Simulation summary

| Crystal | Space group | System | Method | Remark | Theoretical energy band gap [eV] | expt. |
|---|---|---|---|---|---|---|
| BaCu₂O₂ | No. 141 | uniaxial strain ε = +1% along [001] | B3PW91 | - | 3.15 | - |
| PbCd₄Te₂Se₃ | No. 8 | - | evGW@r2SCAN | - | 2.30 | - |
| PbPtWO₆ | No. 149 | - | r2SCAN0+SOC | - | 3.57 | - |
| PbZrO₃ | No. 11 | uniaxial strain ε = +2.4% along [010] | DFT (r2SCAN) | - | 3.31 | - |
| Po₄S₅O₃ | No. 215 | - | hybrid DFT (HSE06) | - | 0.55 | - |
| Sr₂NbVO₆ | No. 12 | - | hybrid DFT (HSE06) | - | 2.00 | - |
| double perovskite Sr₂CaWO₆ | No. 14 | r²SCAN-relaxed geometry | G₀W₀@HSE06 | - | 5.59 | band gap 3.51 eV (double perovskite, powder, optical gap quoted from earlier work) |
| ordered ScI₀.₅Br₁.₅ | No. 12 | - | hybrid DFT (HSE06) | - | 0.64 | - |
| AgZn₂InTe₄ | No. 121 | - | hybrid DFT (HSE06) | - | 1.52 | - |
| TaFeIr₂ | No. 123 | - | DFT (r2SCAN) | - | 0.00 | - |
| RbTl₃Ce₂S₆ | No. 12 | - | hybrid DFT (HSE06) | - | 1.25 | - |
| Ca₂Pt₃O₈ | No. 166 | - | DFT (r2SCAN) | - | 1.44 | - |
| RbCrP₂Se₅S₂ | No. 5 | - | hybrid DFT (HSE06) | - | 2.70 | - |
| Ca₂TiVO₆ | No. 14 | - | hybrid DFT (HSE06) | - | 2.09 | - |
| K₂Ca₄USi₄O₁₆ | No. 2 | - | hybrid DFT (HSE06) | - | 4.01 | - |
| CoPtGeSi | No. 26 | - | PBEsol+DMFT | - | 0.00 | - |
| Cd₂In₂O₅ | No. 160 | - | DFT (LDA) | doubtful: the gap is so narrow that the bands may be crossed or inverted | 0.08 | - |
| K₃CaV₂O₈ | No. 12 | - | DFT (r2SCAN) | - | 1.45 | - |
| Be₂ScWS₃O₃ | No. 1 | - | r2SCAN+D3(BJ)-ATM | doubtful: a missing or small moment may come from starting with too little spin, or none | 0.00 | - |
| ordered Sr₂CuW₀.₂Mo₀.₈O₆ | No. 12 | - | hybrid DFT (HSE06) | - | 3.25 | - |
| Fr₂Gd₄Cu₄S₉ | No. 12 | - | DFT (r2SCAN) | - | 0.92 | - |
| Sr₂PtBi₂ | No. 12 | - | hybrid DFT (HSE06) | - | 0.00 | - |
| BaNi(SeO₃)₂ | No. 15 | - | hybrid DFT (HSE06) | - | 3.50 | - |
| TiGe | No. 62 | - | DFT (r2SCAN) | - | 0.00 | - |
| Tl₃Ce₃ZrSe₈ | No. 166 | - | hybrid DFT (HSE06) | - | 1.42 | - |
| Ga2AlPAs2 | Imm2 | - | rSCAN | - | 1.73 | - |
| A15 Ti₃Ir | - | - | GAM | - | 0.00 | band gap 0 eV (a metal, no gap) |
| NaHHfF6 | P1 | - | v2-sregTM | - | 7.17 | - |
| Th₂Ta₆O₁₉ | No. 193 | - | hybrid DFT (HSE06) | - | 4.82 | - |
| Mn₃N₂ | No. 139 | +2% isotropic strain within the (001) plane | DFT (r2SCAN) | not the ground state | 0.00 | - |
| Ca2NiPdO6 | C2/m | - | DD-RSH-CAM with spin-orbit coupling | - | 2.43 | - |
| Pd4In3Al | P4/mmm | (110) surface, 4.4 Å film | hybrid DFT (HSE06) | - | 0.00 | - |